Calculated properties

Q: What does WC give for rhombohedral GaRuSr$_2$ (R3m) (+1.5% biaxial strain parallel to (0001))?
A: The calculated band gap E$_g$ is 0.0 eV.

Q: What does hybrid DFT (HSE06) give for triclinic C$_8$H$_{20}$S$_2$Si$_2$ (P$\bar{1}$)?
A: The calculated band gap E$_g$ is 5.3 eV.

Task: estimate the r2SCAN+U result for tetragonal Mn$_2$Ba$_3$O$_6$ (I4/mmm).
Answer: calculated band gap E$_g$ 0.0 eV

Q: What does hybrid DFT (HSE06) give for trigonal V$_2$Li$_2$Se$_3$S (P3m1)?
A: The calculated band gap E$_g$ is 0.6 eV.

Q: What does MN15 give for rhombohedral Al$_3$GaN$_4$ (R$\bar{3}$m) (-3% biaxial strain in (0001), no Poisson relaxation)?
A: The calculated band gap E$_g$ is 7.1 eV.
Experiment gives Al0.75Ga0.25N (alloy, wurtzite, P63mc) a band gap of 5.25 eV (film, 300 K, deep-UV photoluminescence).

Task: estimate the DFT (LDA) result for Ir4Rh4Zn4Al3Ge (P-42m).
Answer: calculated band gap E$_g$ 0.0 eV

Task: estimate the DFT (r2SCAN) result for Cu3Au-type Pd$_3$Mn.
Answer: calculated band gap E$_g$ 0.0 eV

Task: estimate the HSEsol result for monoclinic Ni$_3$AgRu$_2$ (Pm).
Answer: calculated band gap E$_g$ 0.0 eV

Task: estimate the hybrid DFT (HSE06) result for monoclinic CoCr$_3$P$_4$ (Pm).
Answer: calculated band gap E$_g$ 0.0 eV

Q: What does hybrid DFT (HSE06) give for Ba2ScAsS6 (Fm-3m)?
A: The calculated band gap E$_g$ is 0.0 eV.

Q: What does hybrid DFT (HSE06) give for trigonal InBr$_3$ (indium(III) bromide) (P$\bar{3}$)?
A: The calculated band gap E$_g$ is 3.2 eV.

Task: estimate the hybrid DFT (HSE06) result for trigonal Al$_2$SrC$_2$ (P$\bar{3}$m1).
Answer: calculated band gap E$_g$ 1.1 eV

Task: estimate the hybrid DFT (HSE06) result for rhombohedral Ga$_4$CdP$_4$S (R3m).
Answer: calculated band gap E$_g$ 2.4 eV

Task: estimate the hybrid DFT (HSE06) result for monoclinic CoNi$_2$Te$_3$ (P2$_1$/m).
Answer: calculated band gap E$_g$ 0.0 eV

Task: estimate the hybrid DFT (HSE06) result for TaMo2Ni (R-3m).
Answer: calculated band gap E$_g$ 0.0 eV

Q: What does hybrid DFT (HSE06) give for monoclinic In$_2$Ag$_2$SiSe$_6$ (Cc)?
A: The calculated band gap E$_g$ is 1.4 eV.
In the lab, In2Ag2SiSe6 (Cc) shows a band gap of 1.76 eV (100 K, optical absorption edge).

Task: estimate the DFT (r2SCAN) result for monoclinic RhAg$_3$F$_7$ (Cm).
Answer: calculated band gap E$_g$ 0.0 eV

Q: What does hybrid DFT (HSE06) give for tetragonal Sn$_2$Cs$_3$Cl$_7$ (I4/mmm)?
A: The calculated band gap E$_g$ is 1.7 eV.

Task: estimate the DFT (PBEsol) result for Pd8AuGe2 (C2/m).
Answer: calculated band gap E$_g$ 0.0 eV

Q: What does hybrid DFT (HSE06) give for tetragonal La$_5$SbSe$_4$ (I4/mmm)?
A: The calculated band gap E$_g$ is 0.0 eV.

Q: What does DFT (r2SCAN) give for trigonal Ca$_9$SiSb$_2$N$_2$ (P$\bar{3}$m1)?
A: The calculated band gap E$_g$ is 0.3 eV.

Q: What does DFT (r2SCAN) give for SrV3Si2 (P4/mmm)?
A: The calculated band gap E$_g$ is 0.0 eV.

Q: What does hybrid DFT (HSE06) give for monoclinic VRbP$_2$S$_7$ (C2)?
A: The calculated band gap E$_g$ is 2.4 eV.

Q: What does DFT (r2SCAN) give for monoclinic Cu$_2$MgCa$_3$ (C2/m)?
A: The calculated band gap E$_g$ is 0.0 eV.